Simulation summary

r2SCAN meta-GGA predicts that YbPdAuSi₂ [I-4m2, No. 119] has a hyperbolic spectral bandwidth Δ(ħω) of 0.00 eV and a mean imaginary part of the interband dielectric function from 800 to 2500 nm of 37.

r²SCAN+U predicts that strontium manganese pyrophosphate [P2₁/c, No. 14] (temperature: 600 K) has a lattice thermal conductivity (κ_l) along [100] of 1.4 W/m-K, a κ_ph ∥ b of 1.5 W/m-K and a phonon thermal conductivity parallel to c of 1.1 W/m-K.

r²SCAN+rVV10 predicts that substitutional Nb on the Sc site in Heusler ScNi₂In (with 12.5% niobium) has a DOS within ~0.4 eV of E_F of 0.655 states/eV per atom.

r²SCAN+U gives nickel(III) sulfate [R-3, No. 148] a bulk modulus of 41 GPa.

r2SCAN meta-GGA gives Mn2As [P4/nmm] (+3% uniaxial strain along [100]) a DOS within ~0.2 eV of E_F of 0.527 states/eV per atom, an electron spin polarization in an energy window around E_F of -13.60 % and a largest atomic spin magnetic moment of 4.036 μ_B. Experiment gives unstrained Mn2As (P4/nmm) an ordered moment of 3.5 μB (for Mn, neutron powder diffraction).

r2SCAN meta-GGA gives Rh₅InGa₄ [P4/mmm, No. 123] a lightness in the CIE L*a*b* color space of 74, a CIELAB red-green coordinate a* of -1, a colour coordinate b* of 1 and a CIELAB chroma of 2.

r2SCAN meta-GGA predicts that Li2AgSiF8 [Cmmm] has an energy above the convex hull of 48 meV per atom, an energy of cohesion of 4.30 eV atom⁻¹ and a mass density of 3.83 g/cm³.

r²SCAN+U shifted to the HSE06 gap predicts that Cu7V6O19 [P-1] has a calculated blueshift of the absorption onset from the bandgap of 0.04 eV, an energy at which direct absorption first reaches 10 per micrometre of 1.89 eV, an absorption coefficient at 589 nm from direct transitions of 11 per μm and a theoretical maximum power conversion efficiency of a 0.5 μm thick solar cell from direct absorption of 27.9 %.